DFT results

Compound; Space group; Case; Theory; Remark; Highest zone-center phonon [cm-1]; experiment
NbMoSi; P3m1; -; MACE-MPA-0 (machine-learned potential); without LO-TO splitting; 344; -
Al2CaC2; P-3m1; -; DFT-PBEsol; without LO-TO splitting; 594; -
Cs2Pd3Te4; Fmmm; -; r²SCAN+rVV10; without LO-TO splitting; 213; -
Li3LaPAs; P3m1; -; DFT-PBE; without LO-TO splitting; 423; -
delafossite cuprous aluminate; R-3m; -; DFT-PBEsol; without LO-TO splitting; 754; highest zone-centre phonon = 767 cm⁻¹ (delafossite, powder, Raman spectroscopy)
strontium sulphide; Fm-3m; on the lattice of CaS; DFT (r2SCAN); without LO-TO splitting; 257; unstrained SrS (NaCl type, Fm-3m): zone-centre TO phonon = 194 cm⁻¹
NbNaS2; P6_3/mmc; -; DFT-PBEsol; without LO-TO splitting; 420; -
BAlN2; P-4m2; -; DFT-PBEsol; without LO-TO splitting; 940; -
A15 SnV3; -; -; DFT-PBEsol; without LO-TO splitting; 264; -
silver subfluoride (Ag2F); P-3m1; -; PET-OMAD-S (machine-learned potential); without LO-TO splitting; 263; -
TiNiSi; F-43m; -; PET-OMat-S (machine-learned potential); without LO-TO splitting; 334; -
In2GaP3; I-4m2; -; DFT-PBEsol; without LO-TO splitting; 341; -
B1 strontia; -; at 6 GPa; DFT-PBEsol; without LO-TO splitting; 241; SrO (Fm-3m) at ambient pressure: highest zone-centre phonon = 227 cm⁻¹ (infrared dielectric response)
Os2Ge3; Pbcn; -; r²SCAN+rVV10; without LO-TO splitting; 324; -
1T-palladium ditelluride; -; +1.6% biaxial strain in the (0001) plane, other dimensions held; SevenNet-0 (machine-learned potential); without LO-TO splitting; 119; -
AgLuCa2Se4; Cmmm; -; r²SCAN+rVV10; without LO-TO splitting; 248; -
AuCu3-type Pd3La; -; -2.4% biaxial strain in the (001) plane; DFT (r2SCAN); without LO-TO splitting; 163; -
L10 titanium aluminide; -; +1.5% biaxial strain in the (001) plane; DFT-PBEsol; without LO-TO splitting; 311; -
4H-carbon; -; -; DFT-PBEsol; without LO-TO splitting; 1316; C (diamond, Fd-3m): highest zone-centre phonon = 1333 cm⁻¹ (single crystal, confocal micro-Raman)
hexagonal lanthana; -; -; DFT-PBE; without LO-TO splitting; 433; highest zone-centre phonon = 408 cm⁻¹ (single crystal, Raman spectroscopy)
sodium tin trichloride; Pnma; -; r²SCAN+rVV10; without LO-TO splitting; 267; -
magnesia; Fm-3m; -1.6% uniaxial strain along [001]; DFT-PBEsol; without LO-TO splitting; 447; unstrained MgO (rocksalt, Fm-3m): highest zone-centre phonon = 396.5 cm⁻¹ (single crystal, 295 K, infrared reflectance)
GaInPAs; R3m; -; GFN1-xTB (tight binding); without LO-TO splitting; 318; -
Heusler AlPd2Hf; -; -; DFT (LDA); without LO-TO splitting; 243; -
Ruddlesden-Popper Ba2SnO4; I4/mmm; -0.8% uniaxial strain along [001]; DFT-PBEsol; without LO-TO splitting; 597; -
PtRb2C2; P-3m1; -; DFT-PBEsol; without LO-TO splitting; 1791; highest zone-centre phonon = 1833 cm⁻¹ (powder, Raman)
Al2CuCo; Fm-3m; -; EAM (force field); without LO-TO splitting; 274; -
LiKSiF6; P-31c; -; r²SCAN+rVV10; without LO-TO splitting; 844; -
titanium diselenide; I4_1/amd; -; DFT-PBEsol; without LO-TO splitting; 235; -
Al3Ga2AsSb4; Imm2; -; DFT-PBE; without LO-TO splitting; 333; -
NbTa3C4; Cmmm; -; DFT (r2SCAN); without LO-TO splitting; 671; -
Ta2SiGe; Pmmm; -; DFT-PBEsol; without LO-TO splitting; 360; -